When conduction electrons in CaSn2O5 [Cmcm] is calculated with HSE06+SOC, the largest ratio of power factor to scattering time at 300 K is 2.3 ×10¹⁰ W/(m K² s), the largest ratio of power factor to scattering time at 600 K is 6.3 ×10¹⁰ W/(m K² s) and the largest ratio of power factor to scattering time at 900 K is 11 ×10¹⁰ W/(m K² s).
When Sc2HfIr5B2 [P4/mbm] is calculated with r2SCAN meta-GGA, the electric field gradient (EFG) Vzz at scandium nuclei is 0.30 ×10²¹ V/m², the EFG asymmetry (Sc) is 0.99, the Sc quadrupolar coupling magnitude is 1.61 MHz, the highest-frequency Sc NQR line is 0.308 MHz and the EFG asymmetry (Hf) is 0.00.
When NiIr [Pmma] is calculated with r2SCAN meta-GGA, the mean Bader effective charge QB of Ni is 0.28 e and the mean Bader effective charge QB of Ir is -0.28 e.
When conduction electrons in magnesium metasilicate ilmenite is calculated with HSE06+SOC, the Seebeck coefficient (1e+18 cm⁻³ doping, 300 K) is -375 μV K⁻¹, the Seebeck coefficient (1e+19 cm⁻³ doping, 300 K) is -187 μV K⁻¹ and the Seebeck coefficient (1e+20 cm⁻³ doping, 300 K) is -55 μV K⁻¹.
When Fe6SiSb3 [P63/m] is calculated with r2SCAN meta-GGA, the surface energy weighted by Wulff facet area fractions is 0.71 J/m^2, the fractional area of the dominant set of symmetry-equivalent faces on the Wulff polyhedron is 66 %, the equilibrium morphology flatness is 1, the elongation of the crystal's equilibrium form is 1.7, the particle sphericity from the Wulff construction is 0.90 and the formation energy at a particle size of 5 nm is 0.135 eV per atom.
We ran r2SCAN meta-GGA on SrAu6Zn [P4/mmm] and found that its mean Bader effective charge QB of Sr is 1.47 e, its mean Bader effective charge QB of Au is -0.35 e and its mean Bader effective charge QB of Zn is 0.65 e.
Experimentally, unstrained Sr2In2O5 (Ima2) has a volume of 15.46 Å³/atom (diffraction). We ran r2SCAN meta-GGA on brownmillerite Sr2In2O5 [Ima2] (+1.6% biaxial strain in the (100) plane) and found that its mean atomic volume is 16 A^3/atom.
We ran r²SCAN+rVV10 on Rb2HgSnSe4 [I-42m] and found that its bulk modulus B is 24 GPa.
We ran r²SCAN with HSE06 band edges on a Si_Al center in Cu3GaAl2Se6 [C2] (on the 2a site, fractional coordinates 0, 0.5, 0) (remark: further charges may be stable) and found that its (1-/1+) charge transition level above the VBM is 1.74 eV and its (1-/1+) charge transition level below the CBM is 0.17 eV.
We ran HSE06 hybrid DFT on Na2SbBr5 [C2] (remark: relaxed again to a volume 14% larger than its try's) and found that its ω_max(Γ) in HSE06 without LO-TO splitting is 188 1/cm and its wavenumber of the most intense Raman band in the 150–450 cm⁻¹ region at the HSE06 level is 188 1/cm.
When Li2ZnSiTe4 [I-42m] is calculated with r²SCAN+rVV10, the crystal density is 4.52 g/cc, the E_hull (compound itself excluded from the hull) is 29 meV atom⁻¹ and the cohesive energy Ec is 3.06 eV per atom.
We ran HSE06 hybrid DFT on Rb3Er3PaS8 [R-3m] (remark: 4f levels left out) and found that its calculated smallest direct band-gap energy Eg,dir is 1.87 eV.
We ran r2SCAN meta-GGA on SrLaMgTaO6 [Pc] (remark: signs depend on the cell's orientation) and found that its electro-optic coefficient r62 is 1.38 pm/V, its electro-optic coefficient r53 is 1.25 pm/V, its electro-optic coefficient r33 is -1.19 pm/V and its electro-optic coefficient r21 is 0.02 pm/V.
When Ni2PdIn [P4/mmm] is calculated with DFT (PBEsol), the bulk modulus B is 174 GPa.
We ran r²SCAN+rVV10 on Tl3Bi2PuTe6 [C2/m] and found that its Bi–Te nearest-neighbor distance is 3.14 Å, its Pu–Te nearest-neighbor distance is 3.15 Å and its Tl–Te nearest-neighbor distance is 3.40 Å.
We ran r2SCAN meta-GGA on Sc4PdPt2 [R-3m] and found that its bulk modulus B is 117 GPa.
We ran r²SCAN+rVV10 on NaBiSnS3 [P21/m] and found that its Bi 6s orbital occupancy per atom is 2.0, its occupied Bi 6s band center relative to the valence band maximum is -9.89 eV, its Bi 6p orbital occupancy per atom is 2.2, its Sn 5s orbital occupancy per atom is 1.8, its occupied Sn 5s band center relative to the valence band maximum is -5.38 eV and its Sn 5p orbital occupancy per atom is 1.8.
We ran r2SCAN meta-GGA on Sr2LaBiO6 [C2/m] and found that its mh* (10° from c*) is 1.4 m_e, its m*h,b is 1.8 m_e and its mh* (10° from a) is 3.5 m_e.
When LaCuTe [P-6m2] is calculated with r2SCAN meta-GGA, the enthalpy of formation is -0.9 eV per atom.
When CuC6O4N8H4 [P-1] is calculated with HSE06 hybrid DFT, the magnitude of the largest Cu magnetic moment within atomic spheres is 0.75 μ_B.
We ran r2SCAN meta-GGA on KZn(BH4)3 [R3] and found that its electric field gradient (EFG) Vzz at potassium nuclei is -1.45 ×10²¹ V/m², its EFG asymmetry (K) is 0.00, its K quadrupolar coupling magnitude is 2.12 MHz, its highest-frequency K NQR line is 1.06 MHz, its electric field gradient (EFG) Vzz at zinc nuclei is 7.79 ×10²¹ V/m² and its EFG asymmetry (Zn) is 0.00.
We ran r2SCAN meta-GGA on LaBiO4 [C2/c] and found that its electron Fröhlich coupling constant is 1.51, its polaronic binding energy of a conduction electron is 84 meV, its electron polaron effective mass is 0.58 m_e and its mean longitudinal optical phonon energy is 55 meV.
When CaMgSi (Pnma) is measured, the band gap is 0.26 eV (photoemission). When calcium magnesium silicide [F-43m] is calculated with HSE06 hybrid DFT, the calculated band gap is 1.1 eV.
We ran r2SCAN meta-GGA on the (101) surface of marcasite-type RuAs2 [Pnnm] and found that its E_surf is 1.4 J/m^2.
We ran r2SCAN meta-GGA on calcium metagermanate wollastonite [P-1] (300 K) and found that its Λ_median of heat-carrying phonons is 45 nm, its median phonon group velocity (heat-carrying modes) is 3.2 km/s and its median lifetime of heat-carrying phonons is 10 ps.
When barium orthogermanate [I4/mmm] is calculated with DFT (PBEsol), the lowest zone-center optical phonon frequency (negative if imaginary) is 102.3 1/cm.
We ran r²SCAN+rVV10 on a NiAl(110) (Pm-3m)/BaO2(001) (I4/mmm) stack (remark: this method failed a lab check: work of separation) and found that its work of separation is 4.02 J/m^2.
We ran r2SCAN meta-GGA on YOs2Si2 [I4/mmm] and found that its enthalpy of formation is -0.8 eV per atom.
We ran r2SCAN meta-GGA on Rh2ZnB [R3m] and found that its Rh 4d orbital occupancy per atom is 8.4, its centroid of the occupied Rh 4d PDOS (EF = 0) is -2.91 eV, its Zn 3d orbital occupancy per atom is 10, its centroid of the occupied Zn 3d PDOS (EF = 0) is -7.16 eV, its B 2p orbital occupancy per atom is 2.2 and its centroid of the occupied B 2p PDOS (EF = 0) is -4.93 eV.
We ran DFT (PBEsol) on ordered Pt5Si0.5Ge0.5 [P-1] (remark: without LO-TO splitting) and found that its maximum zone-center phonon frequency (no LO-TO splitting) is 376 1/cm.
When lithium hexafluorostannate [P42/mnm] is calculated with r2SCAN meta-GGA, the E above hull is 10 meV atom⁻¹, the cohesive energy Ec is 4.28 eV per atom, the crystal density is 4.07 g/cc and the SOC-corrected formation energy is -2.978 eV per atom.
We ran r²SCAN+rVV10 on Ba4AgAu [C2/c] and found that its Ba 5p orbital occupancy per atom is 6.0, its centroid of the occupied Ba 5p PDOS (EF = 0) is -14.60 eV, its Ag 4d orbital occupancy per atom is 9.9, its centroid of the occupied Ag 4d PDOS (EF = 0) is -5.25 eV, its Au 5d orbital occupancy per atom is 9.8 and its centroid of the occupied Au 5d PDOS (EF = 0) is -4.93 eV.